rev-vdW-DF2 run on trigonal CaB2F8 (space group P-3m1), +1.6% biaxial strain in the (0001) plane (remark: doubtful) finished: V/N = 12.5 Å^3/atom; vs experiment: unstrained CaB2F8 (Pbca): volume = 12.56 Å³/atom (diffraction)
PET-OMat-S (machine-learned potential) run on trigonal Pt2Pd3Si4 (space group P3m1) finished: V/N = 16.4 Å^3/atom
r2SCAN+SOC run on cubic Pt6ZnSb (space group Fm-3m) finished: V/N = 15.6 Å^3/atom
r2SCAN+rVV10 run on monoclinic CsNbS6 (space group Cc) finished: V/N = 26.7 Å^3/atom
r2SCAN run on tetragonal VPd2Cu (space group I4/mmm) finished: V/N = 13.8 Å^3/atom
r2SCAN run on tetragonal Y3ZrAg2 (space group P4/mmm) finished: V/N = 25.2 Å^3/atom
r2SCAN run on tetragonal Pt5GeSi (space group P4/mmm) finished: V/N = 15.3 Å^3/atom
r2SCAN run on Mg2BeHgZn2Te6 (space group C2) finished: V/N = 30.2 Å^3/atom
r2SCAN+SOC run on monoclinic TiNbVN3 (space group Cm) finished: V/N = 9.7 Å^3/atom
r2SCAN run on cubic CoNiAs (space group F-43m) finished: V/N = 12.9 Å^3/atom
r2SCAN+rVV10 run on CaNiRuGe2 (space group I-4m2) finished: V/N = 16.9 Å^3/atom
MS-B86bl run on SrNi2Sb2 (space group P-3m1) finished: V/N = 23.6 Å^3/atom